First-principles data

[r2SCAN+rVV10] monoclinic ScZr2Te4 (No. 12): modulus of rigidity = 35.4 GPa, Young's modulus of elasticity = 88.8 GPa, Poisson's coefficient ν = 0.25, density ρ = 6.37 g/cc, bulk modulus = 60.0 GPa, elastic anisotropy (universal index) = 0.41
[DFT (r2SCAN)] tetragonal Ag4Sn (No. 87): modulus of rigidity = 22.8 GPa, Young's modulus of elasticity = 63.2 GPa, Poisson's coefficient ν = 0.39, density ρ = 9.89 g/cc, bulk modulus = 92.3 GPa, elastic anisotropy (universal index) = 2.1 [measured: Ag4Sn (Mg type (hP2), P63/mmc): density 10 g/cm³]
[DFT (r2SCAN)] MgSO4·H2O (C2/c): modulus of rigidity = 32.9 GPa, Young's modulus of elasticity = 83.1 GPa, Poisson's coefficient ν = 0.26, density ρ = 2.58 g/cc, bulk modulus = 53.1 GPa, elastic anisotropy (universal index) = 0.89 [measured: density 2.57 g/cm³ (monoclinic, 298 K), bulk modulus 48.1 GPa (high-pressure XRD)]
[DFT (r2SCAN)] Ac4AsS3 (R-3m): modulus of rigidity = 39 GPa, Young's modulus of elasticity = 99 GPa
[DFT (r2SCAN)] Ti3Co4In (R-3m): modulus of rigidity = 96.2 GPa, Young's modulus of elasticity = 241 GPa, Poisson's coefficient ν = 0.25, density ρ = 7.53 g/cc, bulk modulus = 161 GPa, elastic anisotropy (universal index) = 0.05
[r2SCAN+rVV10] hexagonal ScS (No. 194): modulus of rigidity = 70 GPa, Young's modulus of elasticity = 173 GPa
[DFT (r2SCAN)] orthorhombic ScPt5 (No. 65): modulus of rigidity = 84.5 GPa, Young's modulus of elasticity = 226 GPa, Poisson's coefficient ν = 0.34, density ρ = 18.1 g/cc, bulk modulus = 231 GPa, elastic anisotropy (universal index) = 0.50
[r2SCAN+rVV10] Ba4PdPt (C2/m): modulus of rigidity = 5.9 GPa, Young's modulus of elasticity = 15.5 GPa, Poisson's coefficient ν = 0.32, density ρ = 5.25 g/cc, bulk modulus = 14.1 GPa, elastic anisotropy (universal index) = 4.1
[DFT (r2SCAN)] tetragonal Y4AuAl3 (No. 123): modulus of rigidity = 34.8 GPa, Young's modulus of elasticity = 89.7 GPa, Poisson's coefficient ν = 0.29, density ρ = 5.61 g/cc, bulk modulus = 71.3 GPa, elastic anisotropy (universal index) = 1.9
[DFT (r2SCAN)] TiVCAs (P63mc): modulus of rigidity = 134 GPa, Young's modulus of elasticity = 327 GPa, Poisson's coefficient ν = 0.22, density ρ = 6.19 g/cc, bulk modulus = 197 GPa, elastic anisotropy (universal index) = 0.25
[DFT (r2SCAN)] rhombohedral LiCm7O12 (No. 148): modulus of rigidity = 56 GPa, Young's modulus of elasticity = 148 GPa
[r2SCAN+rVV10] orthorhombic Hf(CN2)2 (No. 60): modulus of rigidity = 19 GPa, Young's modulus of elasticity = 51 GPa